Q: What unit cell volume has been measured for InLi (Zintl phase, Fd-3m, Z = 8)?
A: 313 Å³.

Task: give the experimental result for NdTe3 (Cmcm, 16 atoms per cell, diffraction).
Answer: unit cell volume 490 Å³

Task: give the experimental result for Pt3Mg (Cu3Au type, Pm-3m, 4 atoms per cell).
Answer: unit cell volume 60 Å³

Task: give the experimental result for TiB2 (hexagonal, P6/mmm, 3 atoms per cell).
Answer: unit cell volume 26 Å³